First-principles data

## Ir2ZrIn (Pmmm)
r²SCAN results
ε2^inter(0.5 eV): 9.6
ε2^inter(0.75 eV): 17
ε2^inter(1 eV): 12
ε2^inter(1.25 eV): 14
ε2^inter(1.5 eV): 17
ε2^inter(2 eV): 21

## AgCdSeF (P4/nmm)
LDA results
remark: doubtful: it includes the strain energy of another functional's geometry
ΔHf: -0.9 eV per atom

## MgTiV(PO4)3 (R3c)
r²SCAN+U results
K0: 138 GPa

## gadolinium digermanate (P1)
r²SCAN results
electron effective mass at 28° from the b axis: 0.56 m_0
electron eff. mass (28° off the (100) normal): 0.57 m_0
effective electron mass along c*: 1.1 m_0

## AuSO4 (I-4)
r²SCAN results
remark: doubtful
lowest zone-centre optic mode frequency (negative when imaginary): 14.26 cm-1

## Ra3MnTa2O9 (P-3m1)
r²SCAN + spin-orbit coupling results
orbital magnetic moment of manganese with spins along the a axis: 0.003 Bohr magnetons

## PuB2O6 (C2)
r²SCAN+rVV10 results
average Bader charge of Pu: 2.81 e
average Bader charge of B: 2.43 e
average Bader charge of O: -1.28 e

## YAu2Ge2 (I4/mmm), at 3 GPa
r²SCAN results
lowest zone-centre optic mode frequency (negative when imaginary): 25.26 cm-1

## Bi3Se4 (R-3m), at 0.5 GPa
rev-vdW-DF2 results
mean atomic volume: 29 Å³ per atom
experiment: Bi3Se4 (R-3m) at ambient pressure: volume 29.67 Å³/atom (diffraction)

## blue vitriol (CuSO4·5H2O)
HSE06 results
net magnetic moment μ: 0.0 Bohr magnetons per atom

## VMoPt2 (P4/mmm)
r²SCAN results
μ0M: 0.084 T
Fermi-level spin polarization: -5 %

## Ca2Cu3Ge (P6_3/mmc), Si replacing Ge, 1 out of 6
HSE06 results
density of electronic states g(E) within roughly 0.4 eV on either side of the Fermi level: 0.336 states/eV per atom

## TiNbRu2 (Fm-3m)
PBEsol results
ΔHf: -0.5 eV per atom

## YZnAl2 (Cmcm)
r²SCAN results
L* (CIELAB colour): 78
CIELAB red-green coordinate a*: 3
color parameter b*: -4
metric chroma C*ab: 5

## Nb2MnIr5 (Amm2)
r²SCAN + spin-orbit coupling results
MAE/V: 2.68 MJ/m³
MCA energy: 2.0 meV per magnetic atom

## Sc8P4S3 (C2/m)
r²SCAN results
K0: 94 GPa

## Sc2CoAl3 (P6_3/mmc), neutral antisite Al on the Co sublattice, 36-atom supercell, elemental reference states
PBEsol results
defect formation energy: 0.4 eV

## KLi2(OH)3 (P2_1/m)
r²SCAN+rVV10 results
phonon free energy at 50 K: 147 meV atom⁻¹
phonon free energy at 100 K: 146 meV atom⁻¹
phonon free energy at 200 K: 139 meV atom⁻¹
phonon free energy at 298 K: 126 meV atom⁻¹
phonon free energy at 600 K: 56 meV atom⁻¹
phonon free energy at 1000 K: -82 meV atom⁻¹

## K3Cd2SbO6 (C2/m), F replacing O, most favourable growth environment for this defect, position 4i, (x, y, z) = (0.27, 0, 0.69)
r²SCAN with HSE06 band edges results
remark: further charges may be stable
midgap formation energy: 0.13 eV

## SrLaNi8B2 (P6/mmm)
r²SCAN results
wavelength of the dip in reflectivity: 740 nm
reflectance at the dip: 55 %

## Ba2Zn4AlGaPb2 (Amm2)
PET-MAD-S 1.6 (machine-learned potential) results
ΔHf: -0.4 eV per atom

## Mg2Cd3TeS4 (I-4m2), electrons in the conduction band
HSE06 + spin-orbit coupling results
thermopower at room temperature for a doping level of 1e+18 cm⁻³: -286 μV K⁻¹
thermopower at room temperature for a doping level of 1e+19 cm⁻³: -116 μV K⁻¹
thermopower at room temperature for a doping level of 1e+20 cm⁻³: -31 μV K⁻¹

## Cu2HgIn2S5 (Cm), for T = 300 K
r²SCAN results
median phonon group velocity (heat-carrying modes, κ_max direction): 1.3 km/s
median lifetime of heat-carrying phonons along the direction of highest thermal conductivity: 6.4 ps

## MoGe (P2_13)
HISS results
mean atomic volume: 15 Å³ per atom